Calculations on ZrTiO4 [I-4m2] with r2SCAN+D3(BJ)-ATM yield a computed E$_g$ (direct) of 2.938 eV. Experiment gives ZrTiO4 (alloy, Pbcn) a band gap of 3.65 eV (diffuse reflectance at room temperature). Calculations on CsLiSnBr$_4$Cl$_2$ [#5] (biaxially strained by -3% in the (001) plane) with DD-RSH-CAM yield a computed E$_g$ (direct) of 5.367 eV. With HSE06, we obtain for Sc$_2$In$_3$AlN$_6$ [#156] (biaxially strained by +1.2% in the (0001) plane) a computed E$_g$ (direct) of 2.568 eV, a strain energy of 4.613 meV/atom and a mean in-plane normal stress in the tension-positive convention of 5.612 GPa. Calculations on Ba$_2$PtH$_4$ [#139] (lattice fixed to that of Sr$_2$PtH$_4$) with HSE06 yield a computed E$_g$ (direct) of 2.614 eV. Calculations on Lu$_2$GeMoO$_8$ [#82] with mTASK yield a computed E$_g$ (direct) of 3.502 eV. Calculations on Pb5GeO8 [P-1] (-1% biaxial strain in the (001) plane) with OFR2 yield a computed E$_g$ (direct) of 2.497 eV. With rVV10, we obtain for Kr (krypton) [#194] (pressure: 8 GPa) a computed E$_g$ (direct) of 7.385 eV. As measured, Kr (solid, Fm-3m) at ambient pressure has a band gap of 11.7 eV (20 K, optical absorption). With HSE06, we obtain for SrAsH [#160] a computed E$_g$ (direct) of 2.447 eV.